(C8H12N2)(C2H2O4) in P-1 by r2SCAN+rVV10 shifted to the HSE06 gap -> long-wavelength index of refraction 1.70, high-frequency dielectric constant 2.88, real refractive index (589 nm) 1.73, optical birefringence (λ → ∞) 0.247, refractive-index anisotropy at 589 nm 0.286, constringence 27
Sn2Te5 in C2/m by r2SCAN+rVV10 -> mean Bader basin volume V_Bader of Sn 27.4 Å^3, mean Bader basin volume V_Bader of Te 38.1 Å^3
La3SbTe2 in P-3m1 by r2SCAN+rVV10 -> modulus of rigidity 30.3 GPa, Young's modulus E 77.7 GPa, transverse contraction ratio 0.28, mass per unit volume 6.44 g/cm^3, inverse volume compressibility 59.6 GPa, AU 3.0
Zr3SiO8 in I-42m by r2SCAN+D3(BJ) (remark: doubtful: it includes the strain energy of another functional's geometry) -> E_f -3.58 eV/atom
FePt (iron platinum) in C2/m by r2SCAN meta-GGA -> imaginary part of the interband dielectric function at 0.5 eV 46, imaginary part of the interband dielectric function at 0.75 eV 39, imaginary part of the interband dielectric function at 1 eV 31, imaginary part of the interband dielectric function at 1.25 eV 28, imaginary part of the interband dielectric function at 1.5 eV 29, imaginary part of the interband dielectric function at 2 eV 23
Fr2BiInI6 in Fm-3m by r2SCAN+rVV10 -> E_f -1.02 eV/atom
Y2Ni3Cu in P63/mmc by r2SCAN meta-GGA (remark: metallic, and in good metals electrons carry most of the heat) -> K/μ 2.59, longitudinal speed of sound 4.90 km s⁻¹, transverse speed of sound 2.47 km s⁻¹, average sound velocity 2.77 km s⁻¹, Debye temperature TD 331 K, κph,min 0.88 W/(m·K)
HfNb2Te6 in C2/m by r2SCAN+rVV10 -> net magnetization 0.00 μB/atom
Ca2LaNi in Cmcm by r2SCAN meta-GGA -> mean atomic volume 31.4 Å3/atom
amorphous SiNO (atomic ratio Si:N:O = 36.4:18.2:45.5), Ti at the Si position by HSE06 hybrid DFT (remark: this method missed its lab check in oxides; a learned potential made the glass; HSE06 spreads holes too much in silica; only 3 of 6 sites gave a value; often inside a band) -> standard deviation over sites of the vertical charge transition level above the VBM, charge -1 to -2 0.37 eV
ReSSe in R3m by WC -> electronic density of states near the Fermi level (within about 0.2 eV) 0.741 states/eV per atom, average vF 3.293 10⁵ m/s
Co4Al3Ge in P4/mmm, 10 GPa by HSEsol -> theoretical band gap 0.00 eV
Heusler ScCu2In in Fm-3m by r2SCAN meta-GGA -> minimum optical phonon frequency ω_min at the Γ point (imaginary modes negative) 116.3 cm-1
Sr3Pa2MgP6 in C2/m by r2SCAN+rVV10 shifted to the HSE06 gap -> theoretical E_onset − Eg 0.20 eV, energy at which direct absorption first reaches 10 per micrometre 1.84 eV, direct absorption coefficient at 589 nm 34 per μm, ideal solar conversion efficiency of a 0.5 micron thick PV cell without phonon-assisted absorption 25.9 %
La(CN2)Cl in P21/m, 300 K by r2SCAN meta-GGA -> lattice thermal conductivity along the a axis within a single 100 nm grain 3.1 W/(m·K), lattice thermal conductivity along the b axis within a single 100 nm grain 3.2 W/(m·K), c-axis lattice thermal conductivity of a single 100 nm grain 2.0 W/(m·K)
NiNb2O6 in Pbcn by RPBE -> length of lattice vector a 14.279 Å, b 5.822 Å, lattice parameter c 5.089 Å; vs expt.: a = 14.032, b = 5.687, c = 5.033 Å (diffraction, on the paper's own axes)
ZnCrP2O7 in P-1 by r2SCAN+U -> magnitude of the Cr quadrupole coupling constant 8.33 MHz, frequency of the uppermost Cr NQR line 4.55 MHz
amorphous Zn40Sn23Al21In16 oxide by r2SCAN+rVV10 (remark: a learned potential made the glass) -> mass density ρm 5.695 g/cm^3, elastic modulus 117.465 GPa, mean coordination of the cations 5.004, average nearest-neighbor bond length 2.012 Å, energy of formation ΔEf -2.012 eV/atom
CuIn2PSe2 in I-4m2, 8 GPa by BLYP+SOC -> minimum optical phonon frequency ω_min at the Γ point (imaginary modes negative) 40.19 cm-1
SrHfO3 (strontium hafnate) in R-3, biaxial ε∥ = +1%, (0001) plane by HSE06+BSE -> index of refraction at 589 nm (excitons included) 2.007
Pr2MgIr2(001) slab in Immm by RPBE -> oxygen adsorption energy calculated with the RPBE functional -1.48 eV, ΔE_ads(CO) at the RPBE level -2.07 eV, energy of adsorption of O minus that of CO using the Hammer–Hansen–Nørskov revised PBE (RPBE) functional 0.60 eV
8H-zinc sulfide in P63mc, interstitial H by HSE06 hybrid DFT -> transition level (+/−) above Ev 2.21 eV, transition level (+/−) below Ec 1.17 eV
AlTa4Se8 in F-43m by r2SCAN meta-GGA -> imaginary part of the interband dielectric function at 3 eV 5.4, imaginary part of the interband dielectric function at 5 eV 8.8
Th2HfTaON5 in Pc by r2SCAN meta-GGA -> net magnetization 0.00 μB/atom